With r²SCAN+U, we obtain for rhombohedral Ca4NiO6 [R-3c] a splitting of the top two valence bands of 0.00 eV.
With r2SCAN, we obtain for a neutral Bi vacancy in KBa2BiO [P4/mmm] (40-atom cell) (remark: doubtful) a total magnetic moment per cell of 0.250 Bohr magnetons and a largest atomic spin magnetic moment of 0.004 Bohr magnetons.
Calculations on triclinic C28H30MnN6O8S2 [P-1] with r²SCAN+rVV10 yield an effective mass of electrons of 6.70 m_e.
Calculations on orthorhombic TiNbRu2(150) [Cmmm] with r2SCAN yield a surface energy γ of 2.62 J/m^2.
With HSE06, we obtain for monoclinic K6Cd3O [C2/m] a density of electronic states g(E) within roughly 0.2 eV on either side of the Fermi level of 0.432 states/eV per atom.
With r²SCAN with HSE06 band edges, we obtain for europium substituting for platinum (Eu_Pt) in orthorhombic Ta2Pt3Se8 [Pbam] (at (0, 0, 0) on Wyckoff site 2a, growth optimized to form this defect) a formation energy at the VBM for charge state +1 of 1.18 eV and a formation energy at the VBM for charge state 0 of 1.89 eV.
Calculations on monoclinic La3Ga3Al [C2/m] with r2SCAN yield an electronic DOS at the Fermi energy of 0.57 per eV per atom.
Calculations on SrNi4Ge6 [I-42m] with r2SCAN yield a n(Ni 3d) per atom summed over filled states of 8.9, a nickel 3d band centre (filled states only, Fermi level at zero) of -2.58 eV, a n(Ge 4s) per atom summed over filled states of 1.5, a germanium 4s band centre (filled states only, Fermi level at zero) of -8.91 eV, a n(Ge 4p) per atom summed over filled states of 2.9 and a germanium 4p band centre (filled states only, Fermi level at zero) of -3.75 eV.
Calculations on monoclinic calcium monoaluminate (CaAl2O4) [P2_1/c] with r2SCAN yield a static relative permittivity of 9.4.
Calculations on hexagonal CaZnGe [P6_3/mmc] with r2SCAN yield an electronic DOS at the Fermi energy of 0.23 per eV per atom.
With r2SCAN, we obtain for tetragonal BaAuZnGe2 [I-4m2] an elastic stiffness C11 of 109 GPa, an elastic stiffness C13 of 49.7 GPa, an elastic stiffness C33 of 103 GPa and an elastic stiffness C66 of 28.5 GPa.
Calculations on triclinic CoC8O4F4·4H2O [P-1] with r²SCAN+U+rVV10 yield an energy above hull (E_hull) of 202 meV/atom and a density ρ of 2.27 g/cc.
With r2SCAN, we obtain for Mg2Pd3Au4 [C2/m] an average Bader charge of Mg of 1.64 e, an average Bader charge of Pd of -0.35 e and an average Bader charge of Au of -0.56 e.
With r²SCAN+rVV10, we obtain for Cs3(P2O2F10)(PF6) [P-1] a density ρ of 3.80 g/cc, a formation energy with respect to competing phases of 67 meV/atom and a cohesive energy (E_coh) of 4.22 eV/atom.
Calculations on tetragonal Li3Pt2In3 [P-4m2] with r2SCAN yield a heat of formation of -0.63 eV/atom.
Calculations on a missing potassium atom (v_K) in orthorhombic potassium metatitanate (K2TiO3) [Cmcm] with r²SCAN with HSE06 band edges (remark: further charges may be stable) yield a free-to-bound emission linewidth at 300 K (electron capture in charge state 0) of 0.66 eV.
With r2SCAN, we obtain for tetragonal Ba5PdAu4 [P4/mmm] a bulk resistivity times mean free path along the axis where the product is largest of 18.0 ×10⁻¹⁶ Ω m².
Calculations on a missing copper atom (v_Cu) in triclinic Ag2CuAsO4 [P1] with HSE06 yield an acceptor level (0/1-) above Ev of 0.57 eV and an acceptor level (0/1-) below Ec of 0.53 eV.
With r²SCAN+DMFT at 600 K with a fixed double counting, we obtain for tetragonal ThFe2Ge2 [I4/mmm] (double counting: fixed, bands: r2scan, kelvin: 600) a magnetic-ion contribution to the states at the poorer edge of the DMFT gap (0 if there is no gap or a wide band sets it) of 0.00 %.
Measurements on Hg2Ru2O7 (Fd-3m) find a Néel temperature of 108 K (from the heat capacity). Calculations on Hg2Ru2O7 [Fd-3m] with r2SCAN yield a Néel temperature of 40 K, a magnetic transition temperature (MFA) of 184 K, a Curie-Weiss temperature θCW of -436 K, a magnon bandwidth W of 111 meV and a maximum magnon velocity v_max of 34 km/s.
Calculations on monoclinic ordered K0.4Li0.6I [C2/m] (+3.6% [001]/[010] shear strain) with HSE06 yield a calculated direct gap Eg,dir of 4.904 eV, an E_strained − E_unstrained of 0.933 meV/atom and a shear stress σs of 0.235 GPa.
Calculations on a (100)-oriented surface of monoclinic cobalt diphosphide (CoP2) [P2_1/c] with HSE06, as a correction to r²SCAN+rVV10 yield a surface ionisation energy calculated with HSE06 of 5.37 eV and a surface electron affinity χ calculated with HSE06 of 4.60 eV.
Calculations on BaCoSeSO8 [Cm] (spins 120° spiral) with vdW-DF-cx+U yield a magnetic moment per atom of 0.00 μ_B/atom.
With r2SCAN, we obtain for tetragonal ScTiCu [P4/nmm] a plasma frequency of 3.77 eV, an RMS Fermi velocity of 2.96 ×10⁵ m/s, a figure of merit ρ0λ of 11.0 ×10⁻¹⁶ Ω m², a smallest principal plasma frequency of 2.71 eV, a Drude plasma energy (maximum over directions) of 4.20 eV and a ρ0λ along the best axis of 8.89 ×10⁻¹⁶ Ω m².